Computed values

## lautite (CuAsS), (011) slab
r²SCAN results
surface energy σ: 0.45 J m⁻²

## tetragonal zircon VBiO4 (space group I41/amd, #141)
r²SCAN results
V/N: 14.3 Å3/atom
lab value: volume 14.63 Å³/atom (diffraction)

## minrecordite (CaZnC2O6)
r²SCAN+rVV10 results
formation energy from the elements: -2.05 eV per atom

## Rh3Mg (space group I4/mmm, #139)
r²SCAN results
450 nm reflectance: 66 %
550 nm reflectance: 66 %
633 nm reflectance: 70 %
650 nm reflectance: 70 %

## AlYLaZn (space group F-43m, #216)
HSE06 results
bulk modulus: 56 GPa

## monoclinic K3NaSe2O8
r²SCAN results
number of 3p electrons per potassium atom in filled states: 6.0
occupied K 3p band center relative to the valence band maximum: -10.81 eV
number of 4p electrons per selenium atom in filled states: 1.4
occupied Se 4p band center relative to the valence band maximum: -4.80 eV
number of 2p electrons per oxygen atom in filled states: 5.0
occupied O 2p band center relative to the valence band maximum: -1.69 eV

## PbNaF5 (space group C2/c, #15)
r²SCAN results
mean Bader effective charge Q_B of Na: 0.92 e
mean Bader effective charge Q_B of Pb: 2.52 e
mean Bader effective charge Q_B of F: -0.69 e

## Ba2NaIO6 (space group Fm-3m, #225)
r²SCAN+rVV10 results
D_calc: 6.06 g/cm³
signed distance to the hull of all other phases (positive above): -89 meV/atom
atomisation energy per atom: 4.50 eV per atom